SevenNet-l3i5 (machine-learned potential) gives 2H-gold (+0.5% biaxial strain parallel to (11-20)) a minimum optical phonon frequency ω_min at the Γ point (imaginary modes negative) of 27.10 cm^-1.
PBE gives beta-gallium(III) selenide (Cc) (-1.5% biaxial strain parallel to (100)) an E(ε) − E(0) of 3.237 meV atom⁻¹ and a mean in-plane normal stress in the tension-positive convention of -1.173 GPa.
r²SCAN gives GaBAsSb (R3m) a computed energy band gap of 0.88 eV.
r²SCAN predicts that CaYFeH5 (Imm2) has a mass per unit volume of 3.82 g/cm3, a decomposition energy (negative if stable) of 117 meV atom⁻¹ and a cohesive energy of 3.34 eV atom⁻¹.
PBEsol+SOC predicts that antifluorite sodium selenide has a computed energy band gap of 1.87 eV.
PBEsol gives AgCuIn2 (P-3m1) a mass per unit volume of 8.270 g/cm3, a mean NN distance of 2.662 Å, a lattice parameter along the a axis of 4.196 Å, a unit-cell edge length c of 5.280 Å and an avg. NN distance at the In site (6 neighbors) of 2.763 Å.
r²SCAN gives Sn2OF2 (C2/m) a computed energy band gap of 2.88 eV.
r2SCAN+rVV10 predicts that Ba5PbP2 (C2/c) has a modulus of rigidity of 13 GPa and a Young's modulus E of 33 GPa.
r²SCAN predicts that Li6Si2O7 (P-421m) has an enthalpy of formation of -2.61 eV atom⁻¹.
PBE gives SrNiPbSn (Cmcm) a mass per unit volume of 7.51 g/cm3, a decomposition energy (negative if stable) of 28 meV atom⁻¹, a cohesive energy of 3.51 eV atom⁻¹ and a Fermi-level density of states of 0.58 per eV per atom.
r²SCAN predicts that Bi2ZnTiO6 (bismuth zinc titanate) (I4mm) has a mass per unit volume of 7.82 g/cm3, a decomposition energy (negative if stable) of 50 meV atom⁻¹ and a cohesive energy of 4.72 eV atom⁻¹.
LDA predicts that the (11-20) surface of BaAlSi (P-6m2) (8.6 Å slab) has an average DOS within approximately ±0.2 eV of the Fermi level of 0.619 states/eV per atom.
r²SCAN predicts that NaH (sodium hydride) (P6_3/mmc) has a bulk modulus of 20 GPa. When NaH (NaCl, Fm-3m) is measured, the bulk modulus is 19 GPa.
r²SCAN gives LiRh2Si2 (P4/mbm) a bulk modulus of 180 GPa.
r2SCAN+rVV10 gives CuPN2 (I-42d) an enthalpy of formation of -0.33 eV atom⁻¹.
PBEsol gives TiIrO4 (Cmmm) an average DOS within approximately ±0.2 eV of the Fermi level of 0.371 states/eV per atom, a G_VRH of 97.74 GPa and an isotropic Young's modulus in the Voigt–Reuss–Hill (VRH) scheme of 260.7 GPa.
r2SCAN+rVV10 predicts that NaPa3O8 (C2/m) (remark: without LO-TO splitting) has an ω_max(Γ) of 662 cm^-1.
r²SCAN gives CsCoO2 (C2/c) a maximum local moment m_max of 2.56 μB, a μ_0M_s of 0.00 T and a ferromagnetic stabilization energy relative to the lowest competing magnetic order of -190 meV per magnetic atom. Measurements on CsCoO2 (Cmce) find an ordered moment of 2.628 μB (for Co, 300 K, neutron powder diffraction).
PET-OMat-S (machine-learned potential) gives Ga2CS (P6_3/mmc) (remark: without LO-TO splitting) an ω_max(Γ) of 456 cm^-1.
r2SCAN+rVV10 gives BaMgBiCl (P4/nmm) an average volume per atom of 31.0 Å³/atom.
r2SCAN+rVV10 predicts that TlBaI3 (Pnma) has a mass per unit volume of 5.59 g/cm3, a decomposition energy (negative if stable) of 16 meV atom⁻¹ and a cohesive energy of 3.32 eV atom⁻¹.
r²SCAN predicts that Li2BeH4 (lithium tetrahydroberyllate) (Pna2_1) (non-spin-polarized) has a mass per unit volume of 0.70 g/cm3 and a cohesive energy of 2.65 eV atom⁻¹.
r2SCAN+rVV10, quasi-harmonic to first order predicts that Cs2GeF6 (Fm-3m) has a direction-averaged linear expansion coefficient α_L(300 K) computed with the r2SCAN functional of 42.5 ppm/K and a r2SCAN-calculated mean Grüneisen constant at room temperature of 1.45.
PBEsol predicts that face-centered cubic lithium has an average volume per atom of 20.2 Å³/atom. As measured, it has a volume of 21.35 Å³/atom (diffraction).
r²SCAN predicts that RhPt2 (Pnma) (remark: the magnetic order is undecided) has a magnetic moment per atom of 0.52 μB/atom.
isotropic Eliashberg theory in PBEsol predicts that LiPd2H2 (P-3m1) has a superconducting critical temperature T_c from the isotropic Eliashberg equations of 0.0 K.
r²SCAN gives NaZnPO4 (sodium zinc phosphate) (Cmcm) a mass per unit volume of 3.75 g/cm3, a decomposition energy (negative if stable) of 50 meV atom⁻¹ and a cohesive energy of 4.70 eV atom⁻¹.
r²SCAN gives RbPuO3 (I4/mcm) a mass per unit volume of 7.70 g/cm3, a decomposition energy (negative if stable) of 31 meV atom⁻¹ and a cohesive energy of 5.27 eV atom⁻¹.
HSEsol gives Mg3TeSe2 (P3m1) a magnetic moment per atom of 0.00 μB/atom.
PBE gives Hf2Bi (I4/mmm) a mass per unit volume of 12.97 g/cm3, a decomposition energy (negative if stable) of 83 meV atom⁻¹, a cohesive energy of 5.20 eV atom⁻¹ and a Fermi-level density of states of 0.87 per eV per atom.
r2SCAN, of the electrons alone, at long wavelengths gives ordered Na0.5Li0.5YF4 (Cmcm) a n_max − n_min of 0.002 and a real part of the refractive index of 1.488.
r2SCAN+rVV10 predicts that scheelite-type NaTcO4 (I41/a) has an average volume per atom of 13.2 Å³/atom.